How well do first-principles methods describe Mn2B (I4/mcm)?

### Entropy at 300 K
| source | value | notes |
|---|---|---|
| PET-OMAD-S (machine-learned potential) | 51.69 J/(K mol Mn2B) | calculated |
| DFT-PBEsol | 51.24 J/(K mol Mn2B) | calculated |
| measured | 66.4 J/(mol K) | standard entropy, tetragonal, 298 K |

### Density
| source | value | notes |
|---|---|---|
| DFT-PBEsol | 7.856 g/cm³ | calculated |
| DFT-PBE | 7.55 g/cm³ | calculated |
| DFT (r2SCAN) | 7.811 g/cm³ | calculated |
| measured | 7.2 g/cm³ | tetragonal, 298 K |
| measured | 7.18 g/cm³ | tetragonal, theoretical density from lattice |

### Volume
| source | value | notes |
|---|---|---|
| MS1 | 8.455 Å³/atom | calculated |
| DFT (LDA) | 8.302 Å³/atom | calculated |
| SevenNet-l3i5 (machine-learned potential) | 8.792 Å³/atom | calculated |
| hybrid DFT (HSE06) | 8.346 Å³/atom | calculated |
| BLYP | 9.13 Å³/atom | calculated |
| BEEF-vdW | 8.784 Å³/atom | calculated |
| HSE03 | 8.366 Å³/atom | calculated |
| DFT-PBE | 8.85 Å³/atom | calculated |
| DFT (r2SCAN) | 8.553 Å³/atom | calculated |
| DFT-PBEsol | 8.502 Å³/atom | calculated |
| CHGNet 0.3.0 (machine-learned potential) | 8.846 Å³/atom | calculated |
| mBEEF | 8.398 Å³/atom | calculated |
| PET-MAD-S 1.6 (machine-learned potential) | 8.649 Å³/atom | calculated |
| PET-OMat-S (machine-learned potential) | 8.786 Å³/atom | calculated |
| measured | 9.29 Å³/atom | diffraction |

### Lattice constant c
| source | value | notes |
|---|---|---|
| DFT-PBEsol | 4.062 Å | calculated |
| DFT (r2SCAN) | 4.07 Å | calculated |
| measured | 4.21 Å | CuAl2 type (C16) |
| measured | 4.209 Å | tetragonal |

### Formation energy
| source | value | notes |
|---|---|---|
| mBEEF | -0.087 eV/atom | calculated |
| DFT-PBE | -0.389 eV/atom | calculated |
| DFT-PBEsol | -0.495 eV/atom | calculated |
| MACE-MPA-0 (machine-learned potential) | -0.459 eV/atom | calculated |
| SevenNet-0 (machine-learned potential) | -0.439 eV/atom | calculated |
| DFT (r2SCAN) | -0.146 eV/atom | calculated |
| RPA@r²SCAN | -0.387 eV/atom | calculated |
| BLYP | -0.309 eV/atom | calculated |
| r²SCAN+rVV10 | -0.208 eV/atom | calculated |
| PET-OMat-S (machine-learned potential) | -0.429 eV/atom | calculated |
| AM05 | -0.516 eV/atom | calculated |
| DFT (LDA) | -0.499 eV/atom | calculated |
| measured | -91.6 kJ/mol, or -0.316 eV/atom | formation enthalpy, tetragonal, 298 K |

### Lattice constant a
| source | value | notes |
|---|---|---|
| DFT (r2SCAN) | 5.022 Å | calculated |
| DFT-PBEsol | 5.011 Å | calculated |
| measured | 5.148 Å | CuAl2 type, X-ray diffraction |